Calculated properties

Compound & Symmetry & System & Functional & Eem(Mn²⁺) [eV] \\
\hline
weberite-type Na2ZnGaF7 & - & - & a hybrid's calculation of manganese's light (HSE06 ΔSCF on r2SCAN+U's structure, scaled to measurement) & 2.155 \\
SrAgAsO4 & Cmcm & - & a hybrid's calculation of manganese's light (HSE06 ΔSCF on r2SCAN+U's structure, scaled to measurement) & 2.27 \\
LiMg6Zn3Be3ScS14 & Pm & ion: Mn2+, site: Zn & a hybrid's calculation of manganese's light (HSE06 ΔSCF on r2SCAN+U's structure, scaled to measurement) & 2.03 \\
SrLaZnTaO6 & Pc & - & a hybrid's calculation of manganese's light (HSE06 ΔSCF on r2SCAN+U's structure, scaled to measurement) & 1.59 \\
calcium tin bromide (Ca2SnBr6) & R-3m & - & a hybrid's calculation of manganese's light (HSE06 ΔSCF on r2SCAN+U's structure, scaled to measurement) & 2.064 \\
zinc bromide & R-3m & - & a hybrid's calculation of manganese's light (HSE06 ΔSCF on r2SCAN+U's structure, scaled to measurement) & 1.81 \\